MnBa2F7 [C2/c] by r²SCAN+U => atomic volume 16 Å3/atom
Cu2AgRu [Pmm2] by HSE => atomic volume 14 Å3/atom
CO2 [P4_2/mnm], at 4 GPa by r²SCAN+D3(BJ) => atomic volume 11 Å3/atom; vs measured: CO2 (Pa-3) at ambient pressure: volume = 14.82 Å³/atom (150 K, diffraction)
BeTa2P [P2_1/m] by r²SCAN => atomic volume 13 Å3/atom
SiP [R-3m] by rVV10 => atomic volume 21 Å3/atom; vs measured: SiP (Cmc21): volume = 20.64 Å³/atom (293 K, diffraction)
Ti3HfSi2Ge2 [Pm] by r²SCAN => atomic volume 16 Å3/atom
Al2GeSe [I-42d], -2.4% biaxial strain in the (001) plane by optB88-vdW => atomic volume 24 Å3/atom
Ge2Se3S [P2] by r²SCAN => atomic volume 27 Å3/atom
Hf2CS MAX phase [P63/mmc] by DFT-LDA => atomic volume 14 Å3/atom
CuZr2Hf [P4/mmm], +0.8% biaxial strain in the (001) plane by DFT-LDA => atomic volume 19 Å3/atom
Pd3NiPt4Mg [Fmm2] by GGA-PBEsol => atomic volume 14 Å3/atom
Co2AuCu [P4/mmm] by GGA-PBEsol => atomic volume 12 Å3/atom
Cu5ZnSb [P4/mmm] by r²SCAN => atomic volume 14 Å3/atom
Sn4CuAg4Au [Pm], +2% biaxial strain in the (001) plane by MACE-MPA-0 (machine-learned potential) => atomic volume 22 Å3/atom
SnMgCaF6 [P312] by r²SCAN => atomic volume 15 Å3/atom
IrTi8Ga7O28 [P1] by HSE => atomic volume 12 Å3/atom
Li3Cl2At [Imm2] by AM05 => atomic volume 25 Å3/atom
GaZnTi [P-6m2] by HSE => atomic volume 15 Å3/atom
Pb3MgSe3Te [Pmm2] by MACE-MPA-0 (machine-learned potential) => atomic volume 29 Å3/atom
Cr3Ta2Si [P6_3/mmc] by r²SCAN => atomic volume 14 Å3/atom
VMg4O5 [R-3m] by r²SCAN+U => atomic volume 9 Å3/atom
In2Ir4CaGe4 [I-42m] by r²SCAN => atomic volume 19 Å3/atom
BeHg4SeTe4 [R3m] by PET-OMAD-S (machine-learned potential) => atomic volume 31 Å3/atom
PtRuMg4Si2 [P-6m2] by r²SCAN => atomic volume 17 Å3/atom
Cr2AgS4 [P2/m] by r²SCAN => atomic volume 19 Å3/atom
Ir3Te4Se2 [C2/m] by r²SCAN => atomic volume 23 Å3/atom
Y2Te3 [Immm] by HSE06+D3 => atomic volume 33 Å3/atom
B27-TiB, +3% uniaxial strain along [100] by HSE => atomic volume 11 Å3/atom; vs measured: unstrained TiB (Pnma): volume = 10.67 Å³/atom (diffraction)
ThCs2Cl4I2 [C2/m] by SevenNet-0+D3(BJ) (machine-learned potential) => atomic volume 38 Å3/atom
Y3CSe2 [Immm] by r²SCAN => atomic volume 22 Å3/atom
Ba2Ca2P2Se [I4/mmm] by r²SCAN+rVV10 => atomic volume 33 Å3/atom
CoSmGe [Pnma] by r²SCAN => atomic volume 19 Å3/atom